r²SCAN+U run on Ge3MoO6 in P-1 finished: largest site-resolved magnetic moment = 1.65 Bohr magnetons, volume magnetization μ0M = 0.00 T
r²SCAN+U+rVV10 run on CuSr2O2Br2 in I4/mmm finished: Vzz(Sr) = 0.95 ×10²¹ V/m², ηQ(Sr) = 0.00, Sr quadrupolar coupling magnitude = 7.02 MHz, highest pure quadrupole resonance frequency of strontium = 1.17 MHz, Vzz(Cu) = -10.0 ×10²¹ V/m², ηQ(Cu) = 0.00
r2SCAN run on Ag3PtMg4 in P4/mmm finished: Pt 5d PDOS per atom integrated over occupied states = 9.5, band center ε_5d − EF of occupied Pt states = -3.16 eV, Ag 4d PDOS per atom integrated over occupied states = 9.9, band center ε_4d − EF of occupied Ag states = -5.44 eV
r²SCAN with HSE06 band edges run on LaSiP3 in P21/c, Se on P's site, site 4e at 0.32 0.71 0.74, in the growth that favours it most (remark: further charges may be stable) finished: formation energy with the Fermi level at midgap = 0.43 eV
r²SCAN+rVV10 run on HfSnSe3 in Pnma finished: formation energy = -1.12 eV/atom
r²SCAN with HSE06 band edges run on Bi14O36Se5 in C2, N substituting for O, site 4c at 0.19 0.76 0.95 finished: (1+/0) donor level above the valence band = 1.13 eV, (1+/0) donor level below the conduction band = 2.73 eV, (0/1-) acceptor level above the valence band = 1.23 eV, (0/1-) acceptor level below the conduction band = 2.62 eV
PBEsol run on Mg2HgS2Se in R3m finished: computed Eg^dir = 0.674 eV
r²SCAN+rVV10 with HSE06 band edges run on I4/mmm TiH2(112) on P-4m2 Si3Ge(112) [diamond structure (110)] (remark: this method failed a lab check: a barrier's change between two metals on one substrate) finished: ΦBn = 0.65 eV, ΦBp = 0.18 eV
HSE06 run on CeCs2I4Cl2 in C2/m finished: computed band gap Eg = 1.86 eV
r2SCAN run on Zr3HfSr4O12 in P-1, at 600 K finished: lattice thermal conductivity κL in the a direction = 2.2 W/(m·K), lattice contribution to the b-axis thermal conductivity = 2.1 W/(m·K), κL,c = 2.2 W/(m·K)
r2SCAN run on zirconium monosilicide in Cmmm finished: volume per atom = 19.1 Å³/atom [experiment: ZrSi (Cmcm): volume 17.49 Å³/atom (diffraction)]
a learned potential run on melt-quenched amorphous 71SiO2-29SrO (mol%) finished: density = 2.965 g/cc, atomic density = 66.532 atoms/nm³, average coordination number of the cations = 4.793
r2SCAN run on Cu2Y7Te2 in Imm2 finished: magnetic moment per atom = 0.00 μB/atom
r2SCAN run on IrNd3O7 in P21/c finished: valence band effective density of states Nv at 300 K = 5.3e+20 cm^-3, energy separation to the next valence band of the same spin = 0.00 eV, energy offset to the valence-band maximum of the other spin channel = 0.00 eV
r2SCAN run on SnPdNb6 in Cmmm finished: Fermi-level density of states g(EF) in the presence of SOC = 0.87 per eV per atom
r2SCAN run on ScGe3 in Pm-3m finished: density = 6.05 g/cc, formation energy ΔEcp relative to the most competing phases = 227 meV atom⁻¹, cohesive energy Ec = 4.14 eV/atom, density of states at the Fermi energy = 0.55 per eV per atom